1. wurtzite magnesium telluride: DFT-HSE06 computed band gap 3.38 eV [measured: band gap 3.49 eV (β, wurtzite, direct)]
2. SrLaCuAlO5 in Pbcm: DFT-r2SCAN computed least direct gap 0.66 eV
3. Ce2Rh2Ga in P-1: DFT-r2SCAN electrons per atom (filled shells, Ce 5d) 2.3, band centre from the Fermi level (filled shells, Ce 5d) -2.45 eV, electrons per atom (filled shells, Ce 4f) 1.1, band centre from the Fermi level (filled shells, Ce 4f) -0.82 eV, electrons per atom (filled shells, Rh 4d) 8.2, band centre from the Fermi level (filled shells, Rh 4d) -2.85 eV
4. PbFe3(P2O7)2 in P21/c, #14: r2SCAN+U mean Bader basin volume (Pb) 21.4 Å³, mean Bader basin volume (Fe) 9.7 Å³, mean Bader basin volume (P) 2.8 Å³, mean Bader basin volume (O) 14.4 Å³
5. Al2PSb in R3m, #160, -1.5% (10-10) biaxial strain: PET-OMAD-S+D3(BJ) (machine-learned potential) mean lattice thermal conductivity at 300 K 22.94 W/(m K), lattice thermal conductivity across the c axis at 300 K 24.50 W/(m K), lattice thermal conductivity along the c axis at 300 K 19.81 W/(m K), mean lattice thermal conductivity at 300 K with a single isotope of each element 23.17 W/(m K)
6. InGa2AlSb4 in P-42m, #111, -1% (001) biaxial strain: r2SCAN+rVV10 energy relative to the unstrained cell 1.535 meV/atom, mean in-plane stress, positive in tension -0.829 GPa
7. TiV5Mo4 in P4/mmm, #123: DFT-r2SCAN net magnetic moment 0.19 μB per atom
8. triclinic copper tungstate: PBEsol+U electronic permittivity 5.93, ionic permittivity 11.3, refractive index 2.44, birefringence 0.394, reflectance below the gap 0.175, electronic polarisability 9.91 Å³ per formula unit [measured: electronic permittivity 4.5 (along c, fit to index dispersion from interference fringes)]
9. BaTiOF4 in Pbcm, #57, Ba 3d, reference: barium, in space group 229: DFT-r2SCAN binding energy from the valence band top 777.73 eV, binding energy shift -2.77 eV, initial state part of the shift -5.35 eV, screening part of the shift 2.57 eV
10. La5RuGa2 in Pbam, #55: DFT-r2SCAN (remark: metallic, and in good metals electrons carry most of the heat) bulk over shear modulus 2.75, longitudinal sound speed 3.24 km/s, transverse sound speed 1.61 km/s, mean sound speed 1.80 km/s, Debye temperature 174 K, minimum lattice thermal conductivity 0.38 W/(m K)
11. ZrPt in Cmcm: DFT-r2SCAN formation energy -1.21 eV per atom [measured: formation enthalpy -190 kJ/mol, or -0.99 eV/atom]
12. KNdTe2 in R-3m, holes: r2SCAN + SOC Seebeck coefficient at 300 K (doping 1e+18 per cm³) 397 μV/K, Seebeck coefficient at 300 K (doping 1e+19 per cm³) 209 μV/K, Seebeck coefficient at 300 K (doping 1e+20 per cm³) 77 μV/K, Seebeck coefficient at 300 K (doping 1e+21 per cm³) 27 μV/K